In experiments on unstrained GaSb (zinc blende, F-43m), the highest zone-centre phonon is 225.6 cm⁻¹ (Raman scattering). With optB86b-vdW, we obtain for zinc-blende GaSb (F-43m) (+2% biaxial strain in the (001) plane, other dimensions held) (remark: without LO-TO splitting) a top zone-centre optical mode of 206 cm-1.

With GGA-PBEsol, we obtain for Ti₂Co₅NiAl₄ (I4/mmm) (remark: without LO-TO splitting) a top zone-centre optical mode of 384 cm-1.

Calculations on stannite Cu₂HgSiTe₄ (under biaxial strain of +1% in the (110) plane) with r²SCAN (remark: without LO-TO splitting) yield a top zone-centre optical mode of 345 cm-1.

Calculations on MgLu₃N (Pm3̄m) with GGA-PBEsol (remark: without LO-TO splitting) yield a top zone-centre optical mode of 362 cm-1.

With rVV10, we obtain for At₂Cl (C2) (remark: without LO-TO splitting) a top zone-centre optical mode of 234 cm-1.

With r2SCAN+U, we obtain for CeB₂O₄Cl (P1̄) (remark: without LO-TO splitting) a top zone-centre optical mode of 1460 cm-1.

With GGA-PBEsol, we obtain for Pb₄MgS₅ (R3̄m) (pressurized to 0.5 GPa) (remark: without LO-TO splitting) a top zone-centre optical mode of 278 cm-1.

With GGA-PBEsol, we obtain for TaW6Co (P4/mmm) (remark: without LO-TO splitting) a top zone-centre optical mode of 220 cm-1.

Calculations on Cu2Al3 (P-3m1) (+1.2% shear strain between [11-20] and [0001]) with PET-OMat-S (machine-learned potential) (remark: without LO-TO splitting) yield a top zone-centre optical mode of 344 cm-1.

Calculations on SO3 (P21/c) with r2SCAN+rVV10 (remark: without LO-TO splitting) yield a top zone-centre optical mode of 1523 cm-1.

Calculations on Bi₆SeO₁₂ (R3̄) with r²SCAN (remark: without LO-TO splitting) yield a top zone-centre optical mode of 667 cm-1.

With PET-OMat-S (machine-learned potential), we obtain for Sr₂MgIn₂ (P4/mbm) (remark: without LO-TO splitting) a top zone-centre optical mode of 158 cm-1.

With HSE06, we obtain for MoRuGe (P6̄m2) (remark: without LO-TO splitting) a top zone-centre optical mode of 296 cm-1.

When CuSbS2 (chalcostibite, Pnma) is measured, the highest zone-centre phonon is 335 cm⁻¹ (film, Raman). Calculations on chalcostibite CuSbS₂ (Pnma) with vdW-DF-cx (remark: without LO-TO splitting) yield a top zone-centre optical mode of 340 cm-1.

With r²SCAN, we obtain for Mo₉Se₁₁ (P6₃/m) (remark: without LO-TO splitting) a top zone-centre optical mode of 304 cm-1.

With MACE-MPA-0 (machine-learned potential), we obtain for BaAuSn (P6₃/mmc) (remark: without LO-TO splitting) a top zone-centre optical mode of 122 cm-1.

With PET-OMat-S (machine-learned potential), we obtain for ScRu₃B₂ (P6/mmm) (remark: without LO-TO splitting) a top zone-centre optical mode of 659 cm-1.

With GGA-PBEsol, we obtain for Mg₂CdZnO₄ (Cm) (+1% (001) biaxial strain, out-of-plane dimension fixed) (remark: without LO-TO splitting) a top zone-centre optical mode of 540 cm-1.

With B3LYP, we obtain for CdTiTeO₆ (P312) (remark: without LO-TO splitting) a top zone-centre optical mode of 686 cm-1.

Calculations on Ca₃NbO₄ (P2/c) with SevenNet-l3i5 (machine-learned potential) (remark: without LO-TO splitting) yield a top zone-centre optical mode of 544 cm-1.

Calculations on MoNi3 (Pmmn) with r²SCAN (remark: without LO-TO splitting) yield a top zone-centre optical mode of 276 cm-1.

As measured, ZrO2 (monoclinic, P21/c) has a highest zone-centre phonon of 753 cm⁻¹ (powder, Raman spectroscopy). With rVV10, we obtain for ZrO₂ (R3̄m) (remark: without LO-TO splitting) a top zone-centre optical mode of 565 cm-1.

Calculations on CoFeTa₄O₁₂ (Cmmm) with r2SCAN+U (remark: without LO-TO splitting) yield a top zone-centre optical mode of 889 cm-1.

Calculations on HfTiNb₂Ge₂ (I4mm) with GGA-PBEsol (remark: without LO-TO splitting) yield a top zone-centre optical mode of 302 cm-1.